Calculated properties

- CaLaZn4 in Imm2: r2SCAN meta-GGA K_0 50 GPa
- rubidium ditungstate in P21/c: r2SCAN meta-GGA electric field gradient V_zz at Rb -3.73 ×10²¹ V/m², EFG asymmetry (Rb) 0.62, absolute value of the nuclear quadrupole coupling constant of rubidium 12.0 MHz, highest nuclear quadrupole resonance frequency of rubidium 6.39 MHz, electric field gradient V_zz at W 19.6 ×10²¹ V/m², EFG asymmetry (W) 0.94
- ZrGeTe4 in Cmc21, at 1.5 GPa: HSE06 hybrid DFT computed bandgap energy 0.64 eV [observed: ZrGeTe4 (Cmc21) at ambient pressure: band gap 0.5 eV (photoresponse onset)]
- Fr2TeCl4 in I4/mmm: r2SCAN+rVV10 m_h (∥ ab) 13 m_0, m_h* along c 7.5 m_0
- GaSiAsSe in P3m1: r2SCAN and r2SCAN+rVV10 (remark: signs depend on the cell's orientation) Pockels coefficient r51 -0.47 pm/V, Pockels coefficient r13 -0.28 pm/V, Pockels coefficient r22 -0.11 pm/V, Pockels coefficient r33 0.07 pm/V
- wurtzite zinc sulphide: r2SCAN meta-GGA m_h (∥ ab) 0.96 m_0, m_h* along c 1.5 m_0 [observed: hole mass 0.49 m_e (in the basal plane, top), hole mass 1.4 m_e (along c, top)]
- lanthanum fluorosulfide in Pnma: r2SCAN meta-GGA computed bandgap energy 3.39 eV [observed: LaSF (tetragonal, PbFCl type, P4/nmm): optical gap 3.0 eV (diffuse reflectance)]
- InGaAlSb3 in Imm2, Si-on-Al substitution: HSE06 hybrid DFT E(0/+1) - E_VBM 0.95 eV, E_CBM - E(0/+1) 0.00 eV
- TaNb3BiN3 in Cm: DFT-LDA formation energy per atom -0.91 eV atom⁻¹
- scandium niobate in Cmmm: r2SCAN meta-GGA calculated density 4.71 g/cm^3, formation energy with respect to competing phases 58 meV per atom, cohesive energy (E_coh) 6.94 eV atom⁻¹
- SrCaZnAsP in Cmc21: r2SCAN + spin-orbit coupling (remark: The undoped crystal's own electrons and holes change the coefficient by 10 μV/K or more up to 10¹⁸ per cm³ at 900 K, and the second set's often at heavier doping and lower temperature too. Those values hang on the gap, and on giving electrons and holes the same relaxation time. r2SCAN usually makes a gap too narrow. HSE06 gives these bands a gap of 1.39 eV) ratio of a-axis electrical conductivity to relaxation time at 600 K without doping 0.00019 ×10¹⁸ per Ω m s, ratio of a-axis electrical conductivity to relaxation time at 900 K without doping 0.012 ×10¹⁸ per Ω m s, b-axis electrical conductivity per relaxation time σ/τ of the undoped material at 600 K 4.6e-05 ×10¹⁸ per Ω m s, b-axis electrical conductivity per relaxation time σ/τ of the undoped material at 900 K 0.0029 ×10¹⁸ per Ω m s, ratio of c-axis electrical conductivity to relaxation time at 600 K without doping 7.4e-05 ×10¹⁸ per Ω m s, ratio of c-axis electrical conductivity to relaxation time at 900 K without doping 0.0050 ×10¹⁸ per Ω m s
- C8H6Cl4CuN4 in P21/c: r2SCAN+rVV10 electric field gradient V_zz at Cu -10.7 ×10²¹ V/m², EFG asymmetry (Cu) 0.16, absolute value of the nuclear quadrupole coupling constant of copper 57.0 MHz, highest nuclear quadrupole resonance frequency of copper 28.6 MHz